Task: estimate the r2SCAN with spin–orbit coupling result for In₂Te₂Se (Cc).
Answer: intrinsic Seebeck coefficient along the direction of highest electrical conductivity at 600 K -430 μV K⁻¹, intrinsic Seebeck coefficient along the direction of highest electrical conductivity at 900 K -610 μV K⁻¹, undoped Seebeck coefficient along the second-best conducting direction at 600 K -753 μV K⁻¹, undoped Seebeck coefficient along the second-best conducting direction at 900 K -298 μV K⁻¹, intrinsic Seebeck coefficient along the least conductive principal axis at 600 K -634 μV K⁻¹ and intrinsic Seebeck coefficient along the least conductive principal axis at 900 K -335 μV K⁻¹

Task: estimate the r2SCAN with spin–orbit coupling result for sodium bismuth scandium telluride (Na₃Bi₂ScTe₆) (C2/m).
Answer: hole-band spin splitting 0.00 meV, spin-splitting parameter α of the valence band 0.00 eV Å, conduction-band spin splitting 0.00 meV and CB spin-splitting coefficient α 0.00 eV Å

Task: estimate the r2SCAN result for scandium ruthenium aluminum germanide (Sc₃RuAl₃Ge₂) (P-62m).
Answer: elastic shear modulus 80.9 GPa, tensile modulus 195 GPa, transverse contraction ratio 0.21, mass density 4.90 g/cc, K 111 GPa and universal anisotropy index A^U 0.18

Q: What does r2SCAN give for lanthanum palladium copper germanide (La₂Pd₄CuGe₃) (P-4m2)?
A: The elastic shear modulus is 28.1 GPa, the tensile modulus is 78.2 GPa, the transverse contraction ratio is 0.39, the mass density is 8.53 g/cc, the K is 117 GPa and the universal anisotropy index A^U is 1.8.

Task: estimate the r2SCAN+rVV10 result for Pd2AuBi4 (R-3m).
Answer: elastic shear modulus 18.2 GPa, tensile modulus 51.2 GPa, transverse contraction ratio 0.41, mass density 12 g/cc, K 89.8 GPa and universal anisotropy index A^U 1.5

Q: What does r2SCAN give for the 99Ru Mössbauer spectrum of La2Ru (Pnma)?
A: The Ru Mössbauer isomer shift with respect to ruthenium metal is 0.28 mm/s, the Ru quadrupole coupling constant is -0.20 mm/s, the V_zz(Ru) is -2.52 ×10²¹ V/m² and the ruthenium electric field gradient (EFG) asymmetry parameter is 0.07.

Q: What does r2SCAN give for Na₂Y₂O₇B₂ (P2₁/c)?
A: The phonon mean free path at 50% cumulative lattice thermal conductivity at 300 K (BTE, r2SCAN) is 9.5 nm, the κ_L (avg., isotopically pure, 300 K, r2SCAN-BTE) is 1.41 W/m·K and the fractional four-phonon contribution to the inverse lifetime of heat-carrying phonons at 300 K from Boltzmann transport theory at the r2SCAN level is 21.0 %.

Task: estimate the r2SCAN result for Y4Mg5Ag (C2/m).
Answer: bulk modulus B 46 GPa

Q: What does r2SCAN give for lithium calcium platinum silicide (LiCa₂Pt₄Si₃) (P-4m2)?
A: The unscreened intraband plasma energy is 4.39 eV, the minimum unscreened plasma energy over polarizations is 3.38 eV, the energy of the lowest-lying plasmon is 15.60 eV, the Q_LSP (−ε′/ε″) at 633 nm is 0.64, the solar-weighted absorptance of an optically thick sample is 38 % and the luminous transmittance of a 10 nm thick film is 39 %.

Task: estimate the rVV10 result for C9H6FeO8 (P-1) (at 0.5 GPa).
Answer: lowest zone-centre optic mode frequency (negative when imaginary) 37.45 cm⁻¹

Task: estimate the r2SCAN+U+rVV10 result for lithium barium vanadium chloride (LiBaVCl₆) (P312).
Answer: magnetization M 0.22 Bohr magnetons per atom

Task: estimate the r2SCAN+rVV10 result for manganese gold telluride (MnAuTe₂) (R-3m).
Answer: V_zz(Te) 5.24 ×10²¹ V/m² and tellurium electric field gradient (EFG) asymmetry parameter 0.00

Q: What does r2SCAN give for intermetallic NbPdAuZn (P4mm)?
A: The calculated E_g^SOC is 0.00 eV.

Q: What does r2SCAN give for copper chromium niobium sulfide (Cu₂Cr₃NbS₈) (C2) (remark: has imaginary modes; may be too low, without LO-TO splitting)?
A: The largest phonon frequency in the Brillouin zone is 405 cm⁻¹.

Task: estimate the r2SCAN+rVV10 shifted to the HSE06 gap result for Cs₂H₂Cl₃F (Fmm2).
Answer: refractive index at 589 nm for light polarized along a 1.55, refractive index at 589 nm for light polarized along b 1.64 and refractive index at 589 nm for light polarized along c 1.58

Task: estimate the r2SCAN result for intermetallic Ti₄NiZn₃ (P4/mmm) (remark: metallic, and in good metals electrons carry most of the heat).
Answer: Pugh's ductility index (B/G) 2.56, longitudinal sound velocity 5.55 km s⁻¹, transverse acoustic velocity 2.81 km s⁻¹, Debye velocity 3.15 km s⁻¹, Θ_D 381 K and theoretical minimum κ_L 1.0 W/m·K

When unstrained ZrB12 (Fm-3m) is measured, the band gap is 0 eV (a metal, no gap).
Q: What does PBEsol give for zirconium boride (ZrB₁₂) (Fm-3m) ((111)-plane biaxial strain: +2.4%, cell clamped out of plane)?
A: The calculated bandgap energy is 0.00 eV.

Task: estimate the DD-RSH-CAM result for a vacant O site (Va_O) in Bi₂Se₃O₉ (P2₁/c) (Wyckoff 4e, x = 0.06, y = 0.05, z = 0.43) (remark: further charges may be stable).
Answer: (2+/+) charge transition level above the VBM 1.89 eV, (2+/+) charge transition level below the CBM 3.97 eV, (+/0) charge transition level above the VBM 3.07 eV and (+/0) charge transition level below the CBM 2.79 eV

Task: estimate the r2SCAN result for intermetallic Ta₂WRu (Fm-3m).
Answer: mean atomic volume 16.2 Å^3/atom

Q: What does r2SCAN give for zirconium iron nitride (Zr₃FeN) (Cmcm)?
A: The heat of formation is -0.84 eV/atom.

Task: estimate the r2SCAN with spin–orbit coupling result for Cu2HgGeTe2S2 (Fmm2) (remark: The undoped crystal's own electrons and holes change the coefficient by 10 μV/K or more up to 10²⁰ per cm³ at 300 K, up to 10²⁰ at 600 K and up to 10²¹ at 900 K, and the second set's often at heavier doping and lower temperature too. Those values, of which some even have their sign reversed, hang on the overlap, and on giving electrons and holes the same relaxation time. r2SCAN can close a real gap. HSE06 gives these bands a gap of 0.40 eV).
Answer: ratio of c-axis electrical conductivity to relaxation time at 300 K without doping 1.4 ×10¹⁸ per Ω m s, ratio of c-axis electrical conductivity to relaxation time at 600 K without doping 2.8 ×10¹⁸ per Ω m s and ratio of c-axis electrical conductivity to relaxation time at 900 K without doping 5.0 ×10¹⁸ per Ω m s

In the lab, Cr2CaO4 (Pmmn) shows a Curie-Weiss temperature of -564 K (from a Curie–Weiss fit, on a single crystal).
Q: What does r2SCAN give for alpha-Cr₂CaO₄?
A: The θ_CW is -304 K.

Q: What does r2SCAN+rVV10 give for half-Heusler OsHfTe?
A: The bulk modulus B is 172 GPa.

Q: What does r2SCAN give for titanium tantalum carbide (TiTa₂C₃) (Immm)?
A: The Fermi-level density of states is 0.29 per eV per atom.

Task: estimate the r2SCAN result for Mg4Pt5Al (P4/mmm).
Answer: elastic shear modulus 64.0 GPa, tensile modulus 167 GPa, transverse contraction ratio 0.31, mass density 12 g/cc, K 146 GPa and universal anisotropy index A^U 0.61

Task: estimate the r2SCAN result for Pd3Au8 (C2/m).
Answer: absorptive part of the interband relative permittivity at 3 eV 10 and absorptive part of the interband relative permittivity at 5 eV 4.9

Task: estimate the r2SCAN+rVV10 result for a dilute solid solution of manganese in 1T-VSe₂ (P-3m1) (remark: it replaces V; with a chemical potential of -2.55 eV for the replaced atom).
Answer: heat of solution ΔH_sol from the pure element -2.16 eV

Task: estimate the r2SCAN shifted to the HSE06 gap result for stillwellite-type CaBPO₅.
Answer: energy at which direct absorption first reaches 1 per micrometre 8.33 eV, calculated absorption onset relative to the band gap 0.95 eV, energy at which direct absorption first reaches 10 per micrometre 9.10 eV, direct optical absorption coefficient α at λ = 589 nm 0.00 per μm and photovoltaic efficiency limit of a 0.5 μm film from direct optical transitions 0.0 %

Task: estimate the r2SCAN result for intermetallic Mg₄RhCu (P4/mmm).
Answer: Fermi-level density of states 0.27 per eV per atom

As measured, K2S (Fm-3m) has a density of 1.8 g/cm³ (fluorite, X-ray) and a cohesive energy of 199.9 kcal/mol.
Task: estimate the r2SCAN result for potassium sulfide (K₂S) (Fm-3m).
Answer: mass density 1.81 g/cc and energy of cohesion 2.81 eV/atom

Q: What does r2SCAN give for intermetallic HfNi₄Rh (F-43m)?
A: The average spin moment per Ni atom including induced moments is 0.37 Bohr magnetons and the average spin moment per Rh atom including induced moments is 0.38 Bohr magnetons.

Task: estimate the r2SCAN result for Y₂B₄C (Immm).
Answer: 4d-projected local density of states at the Fermi level per eV per yttrium atom 0.38, 2p-projected local density of states at the Fermi level per eV per boron atom 0.14 and 2p-projected local density of states at the Fermi level per eV per carbon atom 0.15